First-principles data

TiNb4Mn5 [#123]
functional: r2SCAN meta-GGA
plasma frequency ω_p: 4.8 eV
⟨v_F²⟩^(1/2): 0.61 ×10⁶ m/s
N_↑(E_F) + N_↓(E_F): 0.33 per eV per atom
total e–ph coupling constant: 0.14
λ_tr: 0.13
λ_tr-weighted median phonon energy: 27 meV

Zr6AuIn [#200]
functional: PBEsol + SOC
plasma frequency ω_p: 3.3 eV
⟨v_F²⟩^(1/2): 0.32 ×10⁶ m/s
N_↑(E_F) + N_↓(E_F): 0.85 per eV per atom
total e–ph coupling constant: 0.40
λ_tr: 0.39
λ_tr-weighted median phonon energy: 16 meV

YScAu4 [#123]
functional: PBEsol + SOC
plasma frequency ω_p: 4.3 eV
⟨v_F²⟩^(1/2): 0.62 ×10⁶ m/s
logarithmic average phonon frequency ω_log: 11 meV
root-mean-square phonon energy ħω_2 weighted by electron–phonon coupling: 15 meV
product λ⟨ω²⟩ of electron-phonon coupling strength and mean-square phonon energy: 41 meV²
phonon energy at 50% of the integrated e-ph coupling strength λ: 9.6 meV

Fe3Pt5 [#65]
functional: GGA-PBEsol
plasma energy of the carriers of each spin: 2.1 eV
per-spin electronic density of states D(E_F): 0.34 per eV per atom
electron-phonon coupling strength for carriers of either spin: 0.27
transport e-ph coupling strength for each spin direction: 0.28

Sr2PdPt3Al4 [#115]
functional: PBEsol + SOC
plasma frequency along the a axis: 4.6 eV
plasma energy along the c axis: 3.1 eV

MgPd7As2 [I4/mmm]
functional: r2SCAN meta-GGA
plasma frequency ω_p: 4.2 eV
⟨v_F²⟩^(1/2): 0.60 ×10⁶ m/s
logarithmic average phonon frequency ω_log: 12 meV
root-mean-square phonon energy ħω_2 weighted by electron–phonon coupling: 15 meV
product λ⟨ω²⟩ of electron-phonon coupling strength and mean-square phonon energy: 52 meV²
phonon energy at 50% of the integrated e-ph coupling strength λ: 12 meV

Fe2P-type Pd2Ge
functional: r2SCAN meta-GGA
plasma frequency ω_p: 4.9 eV
⟨v_F²⟩^(1/2): 0.82 ×10⁶ m/s
logarithmic average phonon frequency ω_log: 9.5 meV
root-mean-square phonon energy ħω_2 weighted by electron–phonon coupling: 13 meV
product λ⟨ω²⟩ of electron-phonon coupling strength and mean-square phonon energy: 55 meV²
phonon energy at 50% of the integrated e-ph coupling strength λ: 9.4 meV

Ca2PtGe3 [#191]
functional: PBEsol + SOC
plasma frequency ω_p: 2.9 eV
⟨v_F²⟩^(1/2): 0.55 ×10⁶ m/s
logarithmic average phonon frequency ω_log: 12 meV
root-mean-square phonon energy ħω_2 weighted by electron–phonon coupling: 16 meV
product λ⟨ω²⟩ of electron-phonon coupling strength and mean-square phonon energy: 73 meV²
phonon energy at 50% of the integrated e-ph coupling strength λ: 10 meV

LaMgPd [#189]
functional: r2SCAN meta-GGA
plasma frequency ω_p: 3.1 eV
⟨v_F²⟩^(1/2): 0.34 ×10⁶ m/s
logarithmic average phonon frequency ω_log: 9.6 meV
root-mean-square phonon energy ħω_2 weighted by electron–phonon coupling: 12 meV
product λ⟨ω²⟩ of electron-phonon coupling strength and mean-square phonon energy: 85 meV²
phonon energy at 50% of the integrated e-ph coupling strength λ: 9.5 meV

Pt2SnSi2 [#194]
functional: PBEsol + SOC
plasma frequency ω_p: 5.5 eV
⟨v_F²⟩^(1/2): 0.85 ×10⁶ m/s
N_↑(E_F) + N_↓(E_F): 0.28 per eV per atom
total e–ph coupling constant: 0.36
λ_tr: 0.37
λ_tr-weighted median phonon energy: 10 meV

ThNi2H2 [P6/mmm]
functional: r2SCAN meta-GGA
plasma frequency ω_p: 5.3 eV
⟨v_F²⟩^(1/2): 0.53 ×10⁶ m/s
N_↑(E_F) + N_↓(E_F): 0.44 per eV per atom
total e–ph coupling constant: 0.52
λ_tr: 0.52
λ_tr-weighted median phonon energy: 13 meV

EuCuGa3 [#107]
functional: GGA-PBEsol
plasma energy of the carriers of each spin: 2.9 eV
per-spin electronic density of states D(E_F): 0.28 per eV per atom
electron-phonon coupling strength for carriers of either spin: 0.25
transport e-ph coupling strength for each spin direction: 0.28

Heusler TbPd2Sn
functional: r2SCAN meta-GGA
plasma frequency ω_p: 4.4 eV
⟨v_F²⟩^(1/2): 0.55 ×10⁶ m/s
logarithmic average phonon frequency ω_log: 3.4 meV
root-mean-square phonon energy ħω_2 weighted by electron–phonon coupling: 5.3 meV
product λ⟨ω²⟩ of electron-phonon coupling strength and mean-square phonon energy: 59 meV²
phonon energy at 50% of the integrated e-ph coupling strength λ: 3.0 meV

CaC2-type lutetium dicarbide
functional: r2SCAN meta-GGA
plasma frequency ω_p: 7.4 eV
⟨v_F²⟩^(1/2): 1.10 ×10⁶ m/s
logarithmic average phonon frequency ω_log: 21 meV
root-mean-square phonon energy ħω_2 weighted by electron–phonon coupling: 46 meV
product λ⟨ω²⟩ of electron-phonon coupling strength and mean-square phonon energy: 1300 meV²
phonon energy at 50% of the integrated e-ph coupling strength λ: 13 meV

Ba5Ga5Sn [#187]
functional: PBEsol + SOC
plasma frequency ω_p: 2.5 eV
⟨v_F²⟩^(1/2): 0.47 ×10⁶ m/s
N_↑(E_F) + N_↓(E_F): 0.31 per eV per atom
total e–ph coupling constant: 0.49
λ_tr: 0.45
λ_tr-weighted median phonon energy: 8.3 meV

Pd2Si [P-62m]
functional: r2SCAN meta-GGA
plasma frequency ω_p: 4.5 eV
⟨v_F²⟩^(1/2): 0.76 ×10⁶ m/s
N_↑(E_F) + N_↓(E_F): 0.19 per eV per atom
total e–ph coupling constant: 0.36
λ_tr: 0.40
λ_tr-weighted median phonon energy: 7.7 meV
observed: plasma energy = 2.8 eV (Drude fit to optical constants)

YNiAl4 [Cmcm]
functional: r2SCAN meta-GGA
plasma frequency ω_p: 4.4 eV
⟨v_F²⟩^(1/2): 0.60 ×10⁶ m/s
N_↑(E_F) + N_↓(E_F): 0.36 per eV per atom
total e–ph coupling constant: 0.33
λ_tr: 0.34
λ_tr-weighted median phonon energy: 22 meV

MgPdPt4Sb [#123]
functional: r2SCAN meta-GGA
plasma frequency ω_p: 4.8 eV
⟨v_F²⟩^(1/2): 0.69 ×10⁶ m/s
N_↑(E_F) + N_↓(E_F): 0.32 per eV per atom
total e–ph coupling constant: 0.20
λ_tr: 0.21
λ_tr-weighted median phonon energy: 11 meV

ordered ScSe0.2S0.8 [#166]
functional: r2SCAN meta-GGA
plasma frequency along the a axis: 5.3 eV
plasma energy along the c axis: 4.0 eV

Pd5TlAs [P4/mmm]
functional: PBEsol + SOC
plasma frequency ω_p: 3.1 eV
⟨v_F²⟩^(1/2): 0.64 ×10⁶ m/s
N_↑(E_F) + N_↓(E_F): 0.15 per eV per atom
total e–ph coupling constant: 0.11
λ_tr: 0.11
λ_tr-weighted median phonon energy: 13 meV

ErPdAl [#62]
functional: r2SCAN meta-GGA
plasma frequency ω_p: 3.7 eV
⟨v_F²⟩^(1/2): 0.51 ×10⁶ m/s
logarithmic average phonon frequency ω_log: 12 meV
root-mean-square phonon energy ħω_2 weighted by electron–phonon coupling: 17 meV
product λ⟨ω²⟩ of electron-phonon coupling strength and mean-square phonon energy: 93 meV²
phonon energy at 50% of the integrated e-ph coupling strength λ: 12 meV

TaSiAs [#129]
functional: PBEsol + SOC
plasma frequency ω_p: 2.2 eV
⟨v_F²⟩^(1/2): 0.34 ×10⁶ m/s
N_↑(E_F) + N_↓(E_F): 0.24 per eV per atom
total e–ph coupling constant: 0.23
λ_tr: 0.25
λ_tr-weighted median phonon energy: 21 meV

L21 TmCu2In
functional: r2SCAN meta-GGA
plasma frequency ω_p: 5.2 eV
⟨v_F²⟩^(1/2): 0.72 ×10⁶ m/s
N_↑(E_F) + N_↓(E_F): 0.35 per eV per atom
total e–ph coupling constant: 0.35
λ_tr: 0.37
λ_tr-weighted median phonon energy: 10 meV

C15 Laves phase BaPd2 [#227]
functional: r2SCAN meta-GGA
plasma frequency ω_p: 2.0 eV
⟨v_F²⟩^(1/2): 0.40 ×10⁶ m/s
logarithmic average phonon frequency ω_log: 8.4 meV
root-mean-square phonon energy ħω_2 weighted by electron–phonon coupling: 10 meV
product λ⟨ω²⟩ of electron-phonon coupling strength and mean-square phonon energy: 14 meV²
phonon energy at 50% of the integrated e-ph coupling strength λ: 9.6 meV